DFT results

With r2SCAN, we obtain for cubic K3VO4 (tripotassium vanadate) (I-43m, No. 217) a crystal density of 2.76 g/cm3 and a cohesive energy per atom of 4.62 eV per atom.
With a test of r2SCAN+U's magnetic order (no splitting calculated), we obtain for FeGeVO5 (C2/c) an average altermagnetic spin splitting (HSE06) of 0.000 eV.
Calculations on monoclinic mercury palladium sulfide HgPdS2 (C2/m, No. 12) with r2SCAN yield a net magnetization of 0.00 μB/atom.
With HSE06, we obtain for Na3ScO2(N3)2 (C2/m) a calculated E_g^dir of 5.11 eV.
With r2SCAN+U, we obtain for triclinic manganese oxide Mn7O12 (P-1, No. 2) a maximum local magnetic moment of 4.10 μ_B, a μ_0M of 1.41 T and an energy change from FM to the most stable non-FM ordering of 1 meV per magnetic atom.
Calculations on Al3NP2 (P3m1) with PET-OMAD-S (machine-learned potential) yield a Hill shear modulus of 43.90 GPa, a Hill-averaged Young's modulus of 114.8 GPa, a C11 of 150.8 GPa, a C12 of 65.71 GPa, a C13 of 62.46 GPa and a C33 of 220.8 GPa.
With PBEsol, we obtain for a thin film exposing the (10-10) face of PdTe2 (palladium ditelluride) (with a thickness of about 10 Å) a lattice constant a of 4.035 Å, a lattice parameter b of 5.088 Å, an average nearest-neighbor distance of 2.638 Å and a vertical height h between the lowest and highest atoms of 9.075 Å.
With r2SCAN, we obtain for tetragonal Ti4C3N (I4/mmm, No. 139) a mean atomic volume of 9.9 A^3/atom.
Calculations on monoclinic ordered Bi2S0.5Se1.5Te (C2/m, No. 12) with PET-MAD-S 1.6+D3(BJ) (machine-learned potential) yield an enthalpy of formation of -0.42 eV per atom.
Calculations on tetragonal barium magnesium oxide BaMgO2 (P4/mmm, No. 123) with r2SCAN+U yield a crystal density of 5.03 g/cm3.
Calculations on CsCuO (Cmcm) with r2SCAN+rVV10 yield a mean atomic volume of 25.2 A^3/atom. Measurements on it find a volume of 25.60 Å³/atom (diffraction).
Calculations on monoclinic TlBiP2S6 (P2_1, No. 4) with r2SCAN+rVV10 yield a mean atomic volume of 23.8 A^3/atom. In experiments on it, the volume is 23.81 Å³/atom (273 K, diffraction).